| formula | symmetry | system | method | remark | result | expt. |
|---|---|---|---|---|---|---|
| triclinic C13H10BrN3O | P-1 | - | r²SCAN+rVV10 shifted to the HSE06 gap | - | refractive index at 589 nm (at 11° from a) 1.66; refractive index at 589 nm (at 30° from c) 1.84; refractive index at 589 nm (at 15° from b) 2.14 | - |
| tetragonal BPd2 | I4/mcm | - | SevenNet-l3i5 (machine-learned potential) | - | volume 12 Å³/atom | BPd2 (Pnnm): volume = 12.47 Å³/atom (diffraction) |
| trigonal BaCoO8V2 | P-3 | - | r²SCAN+U | - | rms displacement along one axis at 298 K (Ba) 0.104 Å; rms displacement along one axis at 298 K (Co) 0.071 Å; rms displacement along one axis at 298 K (V) 0.076 Å; rms displacement along one axis at 298 K (O) 0.101 Å | - |
| CdZnTe2(100) [P-4m2] [zincblende (110)]/CsH(100) [Fm-3m] stack, coincidence cell 4 | - | - | r²SCAN+rVV10 | - | work of separation 0.496 J/m²; shortest distance across 1.59 Å; interface dipole 1.55 eV | - |
| Sr3AlP3 | Cmce | C on P's site, site 8f at 0 0.21 0.4 | r²SCAN+rVV10 with HSE06 band edges | - | transition level above valence band (0/-1) 0.74 eV; transition level below conduction band (0/-1) 1.06 eV | - |
| triclinic Ag6Mo10O33 | P-1 | C at the O position, 2i position, fractional coordinates 0.19, 0.18, 0.52 | r²SCAN with HSE06 band edges | - | unpaired electrons (charge +2) 0.00; unpaired electrons (charge +1) 1; unpaired electrons (charge 0) 0.00; unpaired electrons (charge -2) 0.00 | - |
| tetragonal zirconium silicon selenide | P4/nmm | In as a dilute alloying solute | r2SCAN | it replaces Si; with a chemical potential of -0.46 eV for the replaced atom | heat of solution from its element 0.89 eV | - |
| triclinic barium hexafluoroarsenate | P1 | Mo at the As position, site 1a: 0.49 0.54 0.26 | r²SCAN+rVV10 with HSE06 band edges | - | emission width at 300 K (electron capture at charge +1) 0.70 eV | - |
| tetragonal PbTe3 | P4/mmm | (211) surface plane | r²SCAN+rVV10 | - | work function 4.5 eV | - |
| Ge4TeSe3 | R3m | F on Te's site | DD-RSH-CAM | - | transition level below conduction band (+1/0) 0.00 eV | - |
| rhombohedral AlB2CrO6 | R-3 | temperature: 300, grain: 20 | Boltzmann equation in r²SCAN | - | mean width of the phonons, as a share of their frequency, at 300 K by the Boltzmann equation in r2SCAN 0.56 %; share of the lattice thermal conductivity that is tunnelling between modes at 300 K by the Boltzmann equation in r2SCAN 0.81 % | - |
| C6H4S4 | P21/c | - | r²SCAN+rVV10 | - | formation energy 0.2 eV/atom | - |
| monoclinic Au2La2Y3 | C2/m | - | r2SCAN | - | magnetic moment 0.0 μB/atom | - |
| hexagonal InN2Y3 | P63/mmc | (10-12) surface plane | r²SCAN+rVV10 | - | work function 3.0 eV | - |
| Hf2AuC | P63/mmc | - | r2SCAN | - | states at the Fermi level per eV per atom of its element (Hf 5d) 0.99; states at the Fermi level per eV per atom of its element (Au 5d) 0.13; states at the Fermi level per eV per atom of its element (C 2p) 0.17 | - |
| FeB-type CuLa | - | - | r2SCAN | - | density 6.83 g/cm³; energy above competing phases -9 meV/atom; cohesive energy 4.08 eV/atom; states at Fermi level 0.55 per eV per atom | - |